Simulation summary

Antisite Se on the As sublattice (Se_As) in tetragonal CuAl3As2Se2 in P-4m2 (in the growth that favours it most) was studied in r2SCAN with HSE06 band edges (remark: further charges may be stable), where its formation energy in the +1 charge state with the Fermi level at the valence band maximum equals -0.26 eV and its formation energy in the -1 charge state with the Fermi level at the valence band maximum equals 3.63 eV. Within r2SCAN meta-GGA, tetragonal MoMnGe in I4/mmm is found to have a V/N of 14.7 Å³ per atom. Within r2SCAN+U, monoclinic Cs2CoTeO6 in C2/m is found to have a net magnetization of 0.10 μB per atom. Within r2SCAN meta-GGA, monoclinic La5As2O10Cl in C2/m is found to have a mean Bader charge on lanthanum atoms of 2.17 e, a mean Bader charge on arsenic atoms of 1.71 e, a mean Bader charge on oxygen atoms of -1.34 e and a mean Bader charge on chlorine atoms of -0.82 e. Within r2SCAN meta-GGA, AcNF in C2/m is found to have a V/N of 16.8 Å³ per atom. monoclinic BaSr2I6 in C2/m was studied in r2SCAN+rVV10, where its magnitude of e²qQ/h at the Sr site equals 12.3 MHz and its highest-frequency Sr NQR line equals 2.06 MHz. Within DFT (PBEsol), orthorhombic NbIrSi in Pnma (on the lattice of ZrIrSi) is found to have an average DOS within approximately ±0.4 eV of the Fermi level of 0.474 states/eV per atom, an isotropic shear modulus μ (Hill approximation) of 99.59 GPa, an E_Hill of 253.0 GPa, a Poisson's ratio (Voigt–Reuss–Hill average) of 0.270, a polycrystalline longitudinal elastic wave velocity vl of 5.366 km s⁻¹ and a polycrystalline transverse sound velocity of 3.010 km s⁻¹. tetragonal Sc5MgPt4 in P4/mmm was studied in r2SCAN meta-GGA, where its shortest Sc–Pt distance equals 2.81 angstrom and its shortest Sc–Mg distance equals 3.07 angstrom. Neutral antisite In on the Nb sublattice (In_Nb) in tetragonal NbCuIn2 in P4/mmm (32-atom cell) was studied in r2SCAN meta-GGA, where its average outward displacement of the defect's nearest neighbors equals 0.048 angstrom and its maximum host-atom displacement equals 0.070 angstrom. monoclinic Cu2MnSnSe2S2 in C2 was studied in r2SCAN meta-GGA, where its mean onsite force constant of the copper atoms equals 59 N/m, its mean onsite force constant of the manganese atoms equals 99 N/m, its mean onsite force constant of the tin atoms equals 185 N/m, its mean onsite force constant of the selenium atoms equals 125 N/m and its mean onsite force constant of the sulfur atoms equals 136 N/m. Within r2SCAN meta-GGA, Y5RhPd4 in P4/mmm is found to have a width of the photon-energy range with hyperbolic dispersion of 0.00 eV and a mean imaginary dielectric constant ε₂ due to interband transitions at wavelengths of 800 to 2500 nm of 14. Within r2SCAN meta-GGA, monoclinic K2Li2ThS4 in C2/m is found to have a barycentre of the filled part of the S 3p band referenced to the valence band edge Ev of -1.12 eV. Within r2SCAN meta-GGA, a dilute P dopant in tetragonal Nb3B2 in P4/mbm (remark: it replaces B) is found to have an E_sol at the solubility limit of 0.80 eV and a volume change of 6.4 Å³ per solute atom. Within r2SCAN meta-GGA, tetragonal FeRh4Zn2Sn in P4/mmm is found to have a net magnetization of 0.47 T and a spin polarisation at the Fermi level of -18 %. Within GFN1-xTB (tight binding), hexagonal BiTe in P63/mmc is found to have a V/N of 29.7 Å³ per atom. Experiment gives BiTe (P-3m1) a volume of 33.94 Å³/atom (diffraction). tetragonal Hf3Pd4Bi2Sb2 in I-42m was studied in r2SCAN meta-GGA, where its maximum phonon wavenumber equals 199 cm-1, its phonon band centre equals 129 cm-1, its Debye temperature θD from the average phonon frequency equals 248 K, its maximum phonon gap equals 8 cm-1, its energy of zero-point lattice vibrations equals 24.1 meV per atom and its mass-specific isochoric heat capacity at 298 K equals 0.163 J/g·K. orthorhombic GaAlNSb in Pmc21 was studied in DFT (PBEsol) (remark: without LO-TO splitting), where its top zone-centre optical mode equals 719 cm-1. C12H9ClN4OS in P-1 was studied in HSE06 hybrid DFT, where its theoretical band gap Eg equals 3.10 eV. Within r2SCAN+rVV10, Cmcm LaRh(010) on R-3c TeO3(12-32) is found to have a shortest nearest-neighbor distance across the interface of 2.11 angstrom and an interface dipole barrier of -3.71 eV. In at the Cd position (In_Cd) in monoclinic CdPtGeO5 in C2/c was studied in r2SCAN with HSE06 band edges (remark: further charges may be stable), where its emission bandwidth at room temperature for hole capture by a center of charge 0 equals 0.56 eV. FePd in I41/amd (+1% biaxial strain in the (001) plane) was studied in LAK, where its net magnetization equals 1.74 μB per atom. In experiments on unstrained FePd (disordered fcc, Fm-3m), the saturation moment per atom is 1.5 μB (298 K, atomically disordered). Ta7Te12 in C2/m was studied in r2SCAN+rVV10, where its E_f equals -0.36 eV per atom. orthorhombic Co3Si in Pnma was studied in r2SCAN meta-GGA, where its mean Bader charge on cobalt atoms equals -0.14 e and its mean Bader charge on silicon atoms equals 0.41 e. Within r2SCAN meta-GGA, tetragonal Ca5Pt2Sn in I4/mcm is found to have a mean Bader charge on calcium atoms of 1.32 e, a mean Bader charge on platinum atoms of -2.01 e and a mean Bader charge on tin atoms of -2.55 e.